How well do first-principles methods describe ilmenite-type ZnTiO3 (R-3)?

Lattice constant c
- calculated, HSE: 13.91 Å
- calculated, r²SCAN: 13.87 Å
- calculated, GGA-PBE: 14.07 Å
- calculated, GGA-PBEsol: 13.84 Å
- expt.: 13.927 Å (ilmenite)
- expt.: 13.933 Å (ilmenite)
- expt.: 13.924 Å (single crystal, single-crystal X-ray diffraction)
- expt.: 13.92 Å (ecandrewsite (ilmenite type), powder)

Entropy at 300 K
- calculated, GGA-PBEsol: 93.05 J/(K mol ZnTiO3)
- calculated, PET-OMAD-S (machine-learned potential): 95.4 J/(K mol ZnTiO3)
- expt.: 95 J/(mol K) (standard entropy, 298 K)

Lattice constant a
- calculated, HSE: 5.067 Å
- calculated, GGA-PBE: 5.123 Å
- calculated, r²SCAN: 5.071 Å
- calculated, GGA-PBEsol: 5.068 Å
- expt.: 5.079 Å (ilmenite)
- expt.: 5.077 Å (ecandrewsite (ilmenite type), powder)
- expt.: 5.08 Å (ilmenite)

Density
- calculated, GGA-PBE: 5.015 g/cm³
- calculated, PBE0: 5.2 g/cm³
- calculated, derived from the RPA on the volume (on r²SCAN's orbitals): 5.16 g/cm³
- calculated, optB86b-vdW: 5.15 g/cm³
- calculated, r²SCAN+U+rVV10: 5.23 g/cm³
- calculated, r²SCAN+U: 5.18 g/cm³
- calculated, HSE06+D3: 5.32 g/cm³
- calculated, rev-vdW-DF2: 5.14 g/cm³
- calculated, GGA-PBEsol: 5.218 g/cm³
- calculated, HSEsol: 5.34 g/cm³
- calculated, r²SCAN: 5.2 g/cm³
- calculated, r²SCAN+rVV10: 5.24 g/cm³
- calculated, HSE: 5.19 g/cm³
- calculated, r²SCANh: 5.23 g/cm³
- expt.: 5.16 g/cm³
- expt.: 5.12 g/cm³ (298 K)

Static dielectric constant
- calculated, r²SCAN+D3(BJ)-ATM: 23.77
- calculated, GGA-PBE: 27.95
- calculated, GGA-PBEsol: 25.38
- calculated, r²SCAN: 24.38
- calculated, r²SCANh: 23.5
- calculated, DFT-LDA: 24.44
- calculated, PBE0: 24.7
- calculated, SG4: 25.39
- expt.: 21 (ceramic, at microwave frequency)
- expt.: 19 (microwave dielectric resonator)
- expt.: 20 (at 1 MHz)

Band gap
- calculated, GW (G0W0 from PBE): 4.81 eV
- calculated, GW (G0W0 from HSE06): 5.37 eV
- calculated, TPSS: 3.16 eV
- calculated, GGA-PBEsol: 3.03 eV
- calculated, optB86b-vdW: 3.07 eV
- calculated, DFT-LDA: 3.02 eV
- calculated, HSE: 4.77 eV
- calculated, DSH: 5.69 eV
- calculated, GW (G0W0 from r²SCAN): 4.98 eV
- calculated, mBJ: 3.91 eV
- calculated, LDA (VWN): 3.10 eV
- calculated, rev-vdW-DF2: 3.06 eV
- calculated, r²SCAN: 3.48 eV
- calculated, DD-RSH-CAM: 6.00 eV
- expt.: 3.1 eV
- expt.: 3.06 eV